First-principles data

According to r2SCAN+rVV10, Sr₆AuN (space group #12) has an energy above hull of 60 meV/atom, a cohesive energy of 2.96 eV/atom, a states at Fermi level of 0.64 per eV per atom, an unenhanced Sommerfeld coefficient of 12.08 mJ/(mol K²), a density of 3.93 g/cm³ and a formation energy with spin-orbit coupling of -0.424 eV/atom.
At the PBEsol+DMFT level, V₃Mn₄Si (space group #47) shows an electronic heat capacity coefficient γ of 32.656 mJ/(mol K²).
According to r²SCAN, YNiCu₂ (space group #63) has an energy above hull of 42 meV/atom, a cohesive energy of 4.37 eV/atom, a states at Fermi level of 0.46 per eV per atom, an unenhanced Sommerfeld coefficient of 4.32 mJ/(mol K²) and a density of 7.37 g/cm³.
According to r2SCAN+rVV10, harmonic, HfTi2B6 (space group R-3m) (element: Hf) has a ratio of the lowest phonon gap's upper edge to its lower (1 if there is no gap) by r2SCAN of 1.19, a zero-point energy by r2SCAN of 98.3 meV per atom, a vibrational entropy at 298 K by r2SCAN of 98.1 J/(mol K), a mean frequency of Hf's vibrations by r2SCAN of 184 cm⁻¹, a mean force constant of Hf by r2SCAN of 404 N/m and a root-mean-square displacement of Hf along one axis at 0 K by r2SCAN of 0.0236 Å.
At the r2SCAN+rVV10 level, LaSe₂ (lanthanum diselenide) (space group #14) shows a vibrational entropy (50 K) of 15.0 J/(mol K), a vibrational entropy (100 K) of 45.9 J/(mol K), a vibrational entropy (200 K) of 90.6 J/(mol K), a vibrational entropy (298 K) of 118.8 J/(mol K), a vibrational entropy (600 K) of 170.4 J/(mol K) and a vibrational entropy (1000 K) of 208.2 J/(mol K).
At the r²SCAN level, Li₂Si₂O₅ (LS2) (space group #37) shows an isochoric heat capacity (50 K) of 12.6 J/(mol K), an isochoric heat capacity (100 K) of 42.3 J/(mol K), an isochoric heat capacity (200 K) of 101.7 J/(mol K), an isochoric heat capacity (298 K) of 141.3 J/(mol K), an isochoric heat capacity (600 K) of 192.6 J/(mol K) and an isochoric heat capacity (1000 K) of 211.5 J/(mol K). In experiments on Li2Si2O5 (Ccc2), the heat capacity is 144.7 J/(mol K) (powder, 298.15 K, adiabatic calorimetry).
According to r²SCAN, YAgO (space group #129) has an energy above hull of 81 meV/atom, a cohesive energy of 5.46 eV/atom, a states at Fermi level of 0.09 per eV per atom, an unenhanced Sommerfeld coefficient of 0.60 mJ/(mol K²) and a density of 6.41 g/cm³.
According to r²SCAN, Ca8Rh2Ir (space group Cm) has an energy above hull of 75 meV/atom, a cohesive energy of 3.41 eV/atom, a states at Fermi level of 0.47 per eV per atom, an unenhanced Sommerfeld coefficient of 12.2 mJ/(mol K²), a density of 3.75 g/cm³ and a formation energy with spin-orbit coupling of -0.243 eV/atom.
According to r²SCAN, Ti₂NbSi (space group #123) has an energy above hull of 74 meV/atom, a cohesive energy of 5.58 eV/atom, a states at Fermi level of 0.65 per eV per atom, an unenhanced Sommerfeld coefficient of 6.16 mJ/(mol K²) and a density of 5.73 g/cm³.
According to PBEsol+DMFT, CoTeI (space group #59) (+0.8% uniaxial strain along [100]) has an electronic heat capacity coefficient γ of 3.723 mJ/(mol K²).
At the r²SCAN level, Y₅BS₄ (space group #87) shows an energy above hull of 5 meV/atom, a cohesive energy of 5.84 eV/atom, a states at Fermi level of 0.27 per eV per atom, an unenhanced Sommerfeld coefficient of 6.4 mJ/(mol K²) and a density of 4.62 g/cm³.
According to r²SCAN, Mg₃Au₂Ga (space group #123) has an energy above hull of 29 meV/atom, a cohesive energy of 2.92 eV/atom, a states at Fermi level of 0.26 per eV per atom, an unenhanced Sommerfeld coefficient of 3.72 mJ/(mol K²), a density of 8.31 g/cm³ and a formation energy with spin-orbit coupling of -0.457 eV/atom.
At the PBEsol, quasi-harmonic to first order, at constant pressure, with the electrons' part, if any level, Y2Al2Sn3 (space group C2/m) shows a heat capacity at constant pressure at 300 K by PBEsol of 171.5 J/(mol K).
According to r²SCAN, CuAg8 (space group I4/mmm) has an energy above hull of 30 meV/atom, a cohesive energy of 2.95 eV/atom, a states at Fermi level of 0.25 per eV per atom, an unenhanced Sommerfeld coefficient of 5.40 mJ/(mol K²) and a density of 10.26 g/cm³.
According to PBEsol+DMFT, NbW₂Ge₂Si₄ (space group #42) (-2.25% uniaxial strain along [010]) has an electronic heat capacity coefficient γ of 6.165 mJ/(mol K²).
According to PBEsol+DMFT, Zr₃NbN₄ (space group #25) has an electronic heat capacity coefficient γ of 7.240 mJ/(mol K²).
At the r2SCAN+rVV10 level, C6H6CuN5 (space group Pmmn) shows an isochoric heat capacity (50 K) of 74 J/(mol K), an isochoric heat capacity (100 K) of 135 J/(mol K), an isochoric heat capacity (200 K) of 196 J/(mol K), an isochoric heat capacity (298 K) of 232 J/(mol K), an isochoric heat capacity (600 K) of 308 J/(mol K) and an isochoric heat capacity (1000 K) of 364 J/(mol K).
At the r²SCAN level, Y4CoCu3 (space group P4/mmm) shows an energy above hull of 21 meV/atom, a cohesive energy of 4.30 eV/atom, a states at Fermi level of 0.66 per eV per atom, an unenhanced Sommerfeld coefficient of 12.48 mJ/(mol K²) and a density of 6.13 g/cm³.
At the PBEsol+DMFT level, Y₃VCo₈ (space group #160) shows an electronic heat capacity coefficient γ of 68.95 mJ/(mol K²).
At the r2SCAN+rVV10 level, MgBeSn2As4 (space group I-4) shows a vibrational entropy (50 K) of 32.0 J/(mol K), a vibrational entropy (100 K) of 88.8 J/(mol K), a vibrational entropy (200 K) of 185.6 J/(mol K), a vibrational entropy (298 K) of 253.6 J/(mol K), a vibrational entropy (600 K) of 385.6 J/(mol K) and a vibrational entropy (1000 K) of 486.4 J/(mol K).
At the r²SCAN level, BaMgCu₂ (space group #194) shows an energy above hull of 61 meV/atom, a cohesive energy of 2.92 eV/atom, a states at Fermi level of 0.57 per eV per atom, an unenhanced Sommerfeld coefficient of 5.36 mJ/(mol K²) and a density of 4.81 g/cm³.
According to r²SCAN, ScIr2Ga3 (space group Cmcm) has an energy above hull of 92 meV/atom, a cohesive energy of 5.10 eV/atom, a states at Fermi level of 0.35 per eV per atom, an unenhanced Sommerfeld coefficient of 4.98 mJ/(mol K²), a density of 10.68 g/cm³ and a formation energy with spin-orbit coupling of -0.621 eV/atom.
At the r2SCAN, harmonic, at constant volume level, CaC₂ (calcium acetylide) (space group #3) shows a harmonic heat capacity at 298 K by r2SCAN of 52.2 J/(mol K). In experiments on CaC2 (C11, I4/mmm), the heat capacity is 62.7 J/(mol K) (298 K).
According to r2SCAN+rVV10, LiPuZrSe₄ (space group #74) has an energy above hull of 47 meV/atom, a cohesive energy of 4.80 eV/atom, a states at Fermi level of 0.03 per eV per atom, an unenhanced Sommerfeld coefficient of 0.49 mJ/(mol K²), a density of 5.83 g/cm³ and a formation energy with spin-orbit coupling of -1.633 eV/atom.
At the Eliashberg theory (on r2SCAN's linear response, with PBEsol's spin-orbit correction) level, merenskyite (palladium ditelluride) shows a Sommerfeld coefficient γ in r2SCAN, with any correction for spin-orbit coupling of 5.43 mJ/(mol K²), a superconducting temperature by anisotropic Eliashberg theory in r2SCAN, with any correction for spin-orbit coupling of 1.4 K, an electron-phonon coupling λ of 0.55, a superconducting temperature by isotropic Eliashberg theory in r2SCAN, with any correction for spin-orbit coupling of 1.2 K, a spread of the superconducting gap over the Fermi surface in r2SCAN, with any correction for spin-orbit coupling of 65 % and a London penetration depth without defects in r2SCAN, with any correction for spin-orbit coupling of 50 nm. As measured, it has a Sommerfeld coefficient of 6 mJ/(mol K²) (from 0.4 to 3 K, from the normal state's heat capacity, on a single crystal) and an electron–phonon coupling constant of 0.59 (polycrystal, by McMillan's formula, McMillan formula with mu* = 0.13).
According to r2SCAN+rVV10, non-crystalline (Al₂O₃)₀.₃₃₃(TiO₂)₀.₆₆₇ (remark: a learned potential made the glass) has a vibrational entropy at 300 K of 1.77 k_B per atom and a zero-point energy of 82.8 meV/atom.
According to r2SCAN+rVV10, Sr6PtN (space group C2/m) has an energy above hull of 71 meV/atom, a cohesive energy of 3.29 eV/atom, a states at Fermi level of 0.63 per eV per atom, an unenhanced Sommerfeld coefficient of 11.92 mJ/(mol K²), a density of 4.02 g/cm³ and a formation energy with spin-orbit coupling of -0.454 eV/atom.
At the r²SCAN level, Hf2NbGe (space group P4/mmm) shows an energy above hull of 174 meV/atom, a cohesive energy of 6.12 eV/atom, a states at Fermi level of 0.74 per eV per atom, an unenhanced Sommerfeld coefficient of 7.04 mJ/(mol K²), a density of 11.47 g/cm³ and a formation energy with spin-orbit coupling of -0.367 eV/atom.
At the PBEsol+DMFT level, Y2Co5P2 (space group P4/mmm) (+3% biaxial strain in the (001) plane, other dimensions held) shows an electronic heat capacity coefficient γ of 28.359 mJ/(mol K²).
At the r²SCAN level, Co₆NiPt₁₂ (space group #148) shows an energy above hull of 49 meV/atom, a cohesive energy of 5.43 eV/atom, a states at Fermi level of 0.95 per eV per atom, an unenhanced Sommerfeld coefficient of 42.4 mJ/(mol K²), a density of 17.28 g/cm³ and a formation energy with spin-orbit coupling of -0.091 eV/atom.
At the PBEsol+DMFT level, MoSn₃Se₈ (space group #156) shows an electronic heat capacity coefficient γ of 7.49 mJ/(mol K²).
According to r²SCAN, Ag₄Ga (space group #43) has an energy above hull of 31 meV/atom, a cohesive energy of 2.85 eV/atom, a states at Fermi level of 0.25 per eV per atom, an unenhanced Sommerfeld coefficient of 2.90 mJ/(mol K²) and a density of 9.72 g/cm³.